Calculated properties

NiAsTe in #31, lattice fixed to that of NiAsSe by r2SCAN -> density of states within about 0.2 eV of the Fermi energy 0.452 states/eV per atom
amorphous SiO2/largely crystalline HfO2 with an oxide layer of 75% Sm and 25% Zr by r²SCAN with HSE06's opening (remark: a learned potential made the glass; 4f levels left out) -> calculated slab bandgap 5.035 eV
CaLa2SnO6 in #148 by r2SCAN -> root-mean-square displacement of Ca along one axis at 0 K 0.043 angstrom, root-mean-square displacement of La along one axis at 0 K 0.037 angstrom, root-mean-square displacement of Sn along one axis at 0 K 0.030 angstrom, root-mean-square displacement of O along one axis at 0 K 0.063 angstrom
BaCaCuSi3 in #69 by r2SCAN -> unscreened Drude plasma energy 1.79 eV, minimum unscreened ħω_p over polarizations 1.39 eV, lowest bulk plasmon energy 12.31 eV, solar-weighted absorptance of an optically thick sample 60 %, luminous transmittance of a 10 nm thick film 31 %, width of the hyperbolic region 0.00 eV
MgTaBi in #129 by r2SCAN -> D_calc 10.24 g cm⁻³, ⟨dNN⟩ 3.018 angstrom, lattice parameter along the a axis 4.291 angstrom, lattice parameter c 7.296 angstrom, mean bond length between the Ta site and its 12 nearest neighbours 3.033 angstrom
Sn5STe4 in #166 by MACE-MPA-0 (machine-learned potential) -> c44 32.19 GPa, Poisson's ratio νH in the Hill approximation 0.285, longitudinal sound velocity vl (polycrystalline) 3.333 km s⁻¹, transverse sound velocity vt of the polycrystalline aggregate 1.828 km s⁻¹, θD^el 193.0 K
Pb2(VO)3(SeO3)5 in #62 by revPBE (remark: it relaxed far from the starting structure) -> atomic volume 16.8 Å³ per atom [experiment: volume = 14.74 Å³/atom (293 K, diffraction)]
Ru3Al2B2 in #65 by r2SCAN -> EFG Vzz (Al) 0.41 ×10²¹ V/m², asymmetry parameter of the electric field gradient at Al 0.41, Al quadrupolar coupling magnitude 1.47 MHz, highest-frequency Al NQR line 0.428 MHz, EFG Vzz (B) -0.45 ×10²¹ V/m², asymmetry parameter of the electric field gradient at B 0.40
Ni1−xPtx (x = 0.254) in #225, random mixed crystal by r2SCAN -> atomic volume 12.0 Å³ per atom
CaPd2Zn2 in #139 by r2SCAN -> Ca 3d projected DOS at the Fermi level (states/eV per Ca atom) 0.27, Pd 4d projected DOS at the Fermi level (states/eV per Pd atom) 0.14, Zn 3d projected DOS at the Fermi level (states/eV per Zn atom) 0.007
AgZn2GaSe4 in #6 by HSE06 + SOC -> undoped conductivity σ divided by scattering time τ at 300 K 3.5e-05 ×10¹⁸ per Ω m s, undoped conductivity σ divided by scattering time τ at 600 K 0.018 ×10¹⁸ per Ω m s, undoped conductivity σ divided by scattering time τ at 900 K 0.19 ×10¹⁸ per Ω m s
LaMgPtAl in #12 by r2SCAN -> elastic stiffness constant C11 88.0 GPa, elastic stiffness constant C12 59.2 GPa, elastic stiffness constant C13 40.7 GPa, elastic stiffness constant C22 125 GPa, elastic stiffness constant C23 67.1 GPa, elastic stiffness constant C33 101 GPa
NiSnF6 in C2/m by r²SCAN+U -> antiferromagnetic ordering temperature 4.0 K, MFA critical temperature Tc 8.0 K, Curie–Weiss temperature -14 K, energy width of the spin-wave spectrum 3.0 meV, maximum magnon velocity 1.8 km s⁻¹, lowest magnon velocity 0.30 km s⁻¹
Ba3Nb2O8(0001) deposited on NiPS3(001) by r²SCAN+rVV10 -> work of separation 0.33 J/m^2, shortest film–substrate distance 3.53 angstrom, dipole-induced potential shift at the interface -0.46 eV
niobium trisulfide-I(001) slab in #2, outermost layer 2 S, subsurface 2 S and Nb, from the bulk band edges by r²SCAN+rVV10 -> surface electron affinity χ 4.55 eV
MgZn4O5 in #139, +1.5% equibiaxial strain in (100), other strain components zero by HSE06 -> calculated band-gap energy 2.84 eV [experiment: Mg0.2Zn0.8O (wurtzite, P63mc): band gap = 3.58 eV (film, 300 K, UV-Vis transmittance and reflectance)]
SrIrAl5 in #123 by r2SCAN -> avg. Bader vol. (Sr) 16.7 Å^3, avg. Bader vol. (Ir) 42.6 Å^3, avg. Bader vol. (Al) 15.2 Å^3
Sb4Se3 in #166, hole carriers by HSE06 + SOC -> absolute Seebeck coefficient S(T = 300 K) at doping level N = 1e+18 cm⁻³ 78 μV K⁻¹, absolute Seebeck coefficient S(T = 300 K) at doping level N = 1e+19 cm⁻³ 147 μV K⁻¹, absolute Seebeck coefficient S(T = 300 K) at doping level N = 1e+20 cm⁻³ 68 μV K⁻¹
In2AlPTe3 in #8 by LDA -> calculated band-gap energy 0.00 eV
Ag3TaSe2S2 in Cmm2 by r²SCAN+rVV10 -> ratio of bulk modulus to shear modulus 2.44, longitudinal speed of sound 2.68 km s⁻¹, transverse wave speed cT 1.38 km s⁻¹, Debye-averaged speed of sound 1.54 km s⁻¹, Debye temperature (ΘD) 151 K, κ_min 0.33 W/m·K
crystalline VC on amorphous HfSiO4 with 7 O/nm² between them by r²SCAN with HSE06 band edges (remark: a learned potential made the glass; doubtful) -> ΦBp 3.867 eV
Mg3La4Ag in P4/mmm by LDA -> density of states within about 0.4 eV of the Fermi energy 0.975 states/eV per atom
RbVO2(SO4) in #19 by r²SCAN shifted to the HSE06 gap -> refractive index for 589 nm light polarised parallel to the a-axis 1.91, b-axis refractive index at 589 nm 1.89, refractive index nc at 589 nm 1.80
HfZrPdAg in #99 by r2SCAN -> 4d-projected electron count per Ag site in the occupied bands 9.7, Ag 4d-band center vs. EF (occupied states) -5.37 eV